First-principles data

We ran rigid-ion Morse (force field) on rock-salt BaO [Fm-3m] and found that its volume is 20.8 Å3/atom.

As measured, GaP (F-43m) has a volume of 20.24 Å³/atom (diffraction). We ran GFN1-xTB (tight binding) on GaP and found that its volume is 22.5 Å3/atom.

When ordered Ga0.5Al0.5N [R3m] is calculated with PET-OMAD-S+D3(BJ) (machine-learned potential), the volume is 10.7 Å3/atom.

We ran r2SCAN on G-phase Mg6Ni16Si7 and found that its volume is 12.1 Å3/atom.

When MnGeTe2 [P4/mmm] is calculated with r2SCAN+rVV10, the volume is 25.2 Å3/atom.

When In(SH)S [P3m1] is calculated with r2SCAN, the volume is 20.2 Å3/atom.

When BaMnO2 [P4_12_12] is calculated with r2SCAN, the volume is 16.8 Å3/atom.

We ran r2SCAN on CaCo2RuB2 [Cmmm] and found that its volume is 11.5 Å3/atom.

When Be2CoMnO4 [Pc] is calculated with r2SCAN+U, the volume is 9.3 Å3/atom.

Experiment gives ScCu (Pm-3m) a volume of 17.26 Å³/atom (diffraction). When B2 ScCu is calculated with LDA, the volume is 15.8 Å3/atom.

As measured, ThV2O7 (Pna21) has a volume of 14.23 Å³/atom (293 K, diffraction). We ran r2SCAN+U on ThV2O7 [P6_3/mmc] and found that its volume is 23.0 Å3/atom.

When Sr2TeO [P4/mmm] is calculated with LDA, the volume is 27.2 Å3/atom.

When EuCdSn [P-62m] is calculated with r2SCAN+rVV10, the volume is 27.1 Å3/atom.

We ran r2SCAN on Zr7Sn [P-6m2] and found that its volume is 22.9 Å3/atom.

When Ti2O3(OH)2·2H2O [Fmm2] is calculated with r2SCAN+rVV10, the volume is 8.8 Å3/atom.

In the lab, CdF2 (Fm-3m) shows a volume of 13.03 Å³/atom (diffraction). When fluorite CdF2 [Fm-3m] is calculated with WC, the volume is 13.1 Å3/atom.

Experiment gives CrF2 (P21/c) a volume of 12.96 Å³/atom (diffraction). We ran r2SCAN+U+rVV10 on CrF2 [R-3] and found that its volume is 14.2 Å3/atom.

When gamma-TiAl [P4/mmm] (at 10 GPa) is calculated with vdW-DF-cx, the volume is 14.8 Å3/atom.

We ran PBEsol on ordered ZnTe0.25Se0.75 [P-43m] and found that its volume is 23.8 Å3/atom.

We ran r2SCAN+D4 on ZrBrCl2 [Cmcm] and found that its volume is 28.9 Å3/atom.

When Al2W3O12 [R32] is calculated with PBE, the volume is 15.8 Å3/atom.

We ran r2SCAN on ordered Mg0.4Zn0.6Se [I-4m2] and found that its volume is 24.1 Å3/atom.

When Ti3Nb6Se [Cmcm] is calculated with r2SCAN+rVV10, the volume is 17.4 Å3/atom.

Experimentally, Na2PdCl4 (P4/ncc) has a volume of 24.56 Å³/atom (diffraction). We ran r2SCAN on Na2PdCl4 [P4/m] and found that its volume is 24.3 Å3/atom.